Computed values

Crystal	Symmetry	Case	Theory	Remark	Result	experiment
Sr2CuZn4Ga3	P-4m2	-	r2SCAN	-	hull distance 54 meV per atom; cohesive energy E_c 2.52 eV/atom; total DOS at the Fermi energy 0.40 per eV per atom; bare linear specific-heat coefficient γ_b 9.4 mJ/(mol K²); ρ_calc 5.95 g/cc	-
Al2Zn2Ni3	R-3m, no. 166	-	r2SCAN	-	hull distance 58 meV per atom; cohesive energy E_c 3.86 eV/atom; total DOS at the Fermi energy 0.29 per eV per atom; bare linear specific-heat coefficient γ_b 4.76 mJ/(mol K²); ρ_calc 6.71 g/cc	-
La6TeSe3S2	C2/m	-	r2SCAN+rVV10	-	hull distance 32 meV per atom; cohesive energy E_c 5.75 eV/atom; total DOS at the Fermi energy 0.58 per eV per atom; bare linear specific-heat coefficient γ_b 16.3 mJ/(mol K²); ρ_calc 6.22 g/cc; formation enthalpy with spin-orbit coupling -2.234 eV/atom	-
NbAs (niobium monoarsenide)	P-6m2, no. 187	-	PBEsol+DMFT	-	electronic specific heat coefficient C_el/T 0.870 mJ/(mol K²)	NbAs (I41md): Sommerfeld coefficient = 0.09 mJ/(mol K²) (below 7 K, by thermal relaxation calorimetry, on three single crystals together)
Mo3C2	R-3c, no. 167	-	PBEsol+DMFT	-	electronic specific heat coefficient C_el/T 10.135 mJ/(mol K²)	-
Zr2Cu7	C2/m	-	r2SCAN	-	hull distance 6 meV per atom; cohesive energy E_c 4.46 eV/atom; total DOS at the Fermi energy 0.64 per eV per atom; bare linear specific-heat coefficient γ_b 13.50 mJ/(mol K²); ρ_calc 8.42 g/cc	-
CrTiAs	P-62m, no. 189	-	PBEsol+DMFT	-	electronic specific heat coefficient C_el/T 5.028 mJ/(mol K²)	-
CaFeIrGe2	I-4m2	+0.75% biaxial strain in the (100) plane	PBEsol+DMFT	-	electronic specific heat coefficient C_el/T 27.405 mJ/(mol K²)	-
Ag2PdY	I4/mmm, no. 139	-	r2SCAN	-	hull distance 13 meV per atom; cohesive energy E_c 3.97 eV/atom; total DOS at the Fermi energy 0.32 per eV per atom; bare linear specific-heat coefficient γ_b 3.04 mJ/(mol K²); ρ_calc 9.05 g/cc	-
PtRhScMg	F-43m, no. 216	-	PBEsol+DMFT	-	electronic specific heat coefficient C_el/T 4.188 mJ/(mol K²)	-
Cu2BaSb2	C2/m, no. 12	-	r2SCAN	-	hull distance 0.0 meV per atom; cohesive energy E_c 3.53 eV/atom; total DOS at the Fermi energy 0.25 per eV per atom; bare linear specific-heat coefficient γ_b 2.90 mJ/(mol K²); ρ_calc 7.02 g/cc; formation enthalpy with spin-orbit coupling -0.548 eV/atom	-
RuCoAs2	P2_1/m, no. 11	-	PBEsol+DMFT	-	electronic specific heat coefficient C_el/T 3.604 mJ/(mol K²)	-
π-phase Al9FeMg3Si5	-	-	r2SCAN	-	hull distance 32 meV per atom; cohesive energy E_c 3.71 eV/atom; total DOS at the Fermi energy 0.21 per eV per atom; bare linear specific-heat coefficient γ_b 9.0 mJ/(mol K²); ρ_calc 2.89 g/cc	-
SrSc2In9	P4/mmm	-	r2SCAN	-	hull distance 43 meV per atom; cohesive energy E_c 3.00 eV/atom; total DOS at the Fermi energy 0.50 per eV per atom; bare linear specific-heat coefficient γ_b 14.0 mJ/(mol K²); ρ_calc 6.88 g/cc	-
amorphous tungsten-yttrium-zirconium-aluminum (51 at.% W, 20 at.% Y, 17 at.% Zr and 12 at.% Al)	-	-	r2SCAN	a learned potential made the glass	vibrational contribution to the entropy at 300 K 4.52 k_B per atom; zero-point energy 27.3 meV per atom	-
Rh5VNb4	P4/mmm, no. 123	-	r2SCAN	-	hull distance 6 meV per atom; cohesive energy E_c 6.21 eV/atom; total DOS at the Fermi energy 0.77 per eV per atom; bare linear specific-heat coefficient γ_b 18.2 mJ/(mol K²); ρ_calc 10.23 g/cc	-
Pa2CeK3O9	P-3m1, no. 164	-	r2SCAN	-	hull distance 70 meV per atom; cohesive energy E_c 6.08 eV/atom; total DOS at the Fermi energy 0.54 per eV per atom; bare linear specific-heat coefficient γ_b 19.1 mJ/(mol K²); ρ_calc 5.77 g/cc; formation enthalpy with spin-orbit coupling -3.124 eV/atom	-
ordered BaZn2Ge0.5Si1.5	P-4m2, no. 115	-	r2SCAN	-	hull distance 38 meV per atom; cohesive energy E_c 3.12 eV/atom; total DOS at the Fermi energy 0.26 per eV per atom; bare linear specific-heat coefficient γ_b 3.05 mJ/(mol K²); ρ_calc 5.53 g/cc	-
Au2WNb2	I4/mmm, no. 139	-	PBEsol+DMFT	-	electronic specific heat coefficient C_el/T 6.740 mJ/(mol K²)	-
Mg5La3	Cmmm, no. 65	-	r2SCAN	-	hull distance 66 meV per atom; cohesive energy E_c 2.62 eV/atom; total DOS at the Fermi energy 0.81 per eV per atom; bare linear specific-heat coefficient γ_b 15.28 mJ/(mol K²); ρ_calc 3.76 g/cc	-
CsC4O3N2H4I	P-1	-	r2SCAN	-	lattice vibrational entropy at 50 K 60 J/(mol K); lattice vibrational entropy at 100 K 125 J/(mol K); lattice vibrational entropy at 200 K 212 J/(mol K); lattice vibrational entropy at 298 K 276 J/(mol K); lattice vibrational entropy at 600 K 430 J/(mol K); lattice vibrational entropy at 1000 K 576 J/(mol K)	-
ZnRh2Sc2	Immm, no. 71	-	PBEsol+DMFT	-	electronic specific heat coefficient C_el/T 6.940 mJ/(mol K²)	-
LaNi2Cu9	I41/amd	-	r2SCAN	-	hull distance 49 meV per atom; cohesive energy E_c 4.09 eV/atom; total DOS at the Fermi energy 0.48 per eV per atom; bare linear specific-heat coefficient γ_b 13.6 mJ/(mol K²); ρ_calc 8.58 g/cc	-
AlAg6Mg	P4/mmm, no. 123	-	r2SCAN	-	hull distance 23 meV per atom; cohesive energy E_c 2.89 eV/atom; total DOS at the Fermi energy 0.26 per eV per atom; bare linear specific-heat coefficient γ_b 4.96 mJ/(mol K²); ρ_calc 8.51 g/cc	-
ZnAgCaSi2	I-4m2, no. 119	-	r2SCAN	-	hull distance 0.0 meV per atom; cohesive energy E_c 3.49 eV/atom; total DOS at the Fermi energy 0.18 per eV per atom; bare linear specific-heat coefficient γ_b 2.10 mJ/(mol K²); ρ_calc 4.86 g/cc	-
Y6ScIn2	C2/m	-	r2SCAN	-	hull distance 62 meV per atom; cohesive energy E_c 4.00 eV/atom; total DOS at the Fermi energy 0.59 per eV per atom; bare linear specific-heat coefficient γ_b 12.42 mJ/(mol K²); ρ_calc 5.07 g/cc	-
Li4FePtO6	C2	-	r2SCAN+U	-	hull distance 5 meV per atom; total DOS at the Fermi energy 0.41 per eV per atom; bare linear specific-heat coefficient γ_b 11.6 mJ/(mol K²); ρ_calc 5.81 g/cc; formation enthalpy with spin-orbit coupling -1.720 eV/atom	-
Ti3Zr4	P6_3/m, no. 176	-	r2SCAN	-	hull distance 53 meV per atom; cohesive energy E_c 5.21 eV/atom; total DOS at the Fermi energy 0.99 per eV per atom; bare linear specific-heat coefficient γ_b 16.31 mJ/(mol K²); ρ_calc 5.79 g/cc	-
Pt5NiSnSi2	I-4m2	-	PBEsol+DMFT	-	electronic specific heat coefficient C_el/T 7.164 mJ/(mol K²)	-
Al4HfC4	P-3m1, no. 164	-	r2SCAN	-	lattice vibrational entropy at 50 K 4.5 J/(mol K); lattice vibrational entropy at 100 K 23.4 J/(mol K); lattice vibrational entropy at 200 K 76.5 J/(mol K); lattice vibrational entropy at 298 K 128.7 J/(mol K); lattice vibrational entropy at 600 K 254.7 J/(mol K); lattice vibrational entropy at 1000 K 361.8 J/(mol K)	-
Hf2PdZn16	R3m	-	r2SCAN	-	hull distance 23 meV per atom; cohesive energy E_c 2.31 eV/atom; total DOS at the Fermi energy 0.27 per eV per atom; bare linear specific-heat coefficient γ_b 12.2 mJ/(mol K²); ρ_calc 9.05 g/cc; formation enthalpy with spin-orbit coupling -0.187 eV/atom	-
Cu3Ba2O5	Immm, no. 71	-	r2SCAN	-	hull distance 53 meV per atom; cohesive energy E_c 4.59 eV/atom; total DOS at the Fermi energy 0.18 per eV per atom; bare linear specific-heat coefficient γ_b 4.3 mJ/(mol K²); ρ_calc 6.56 g/cc	-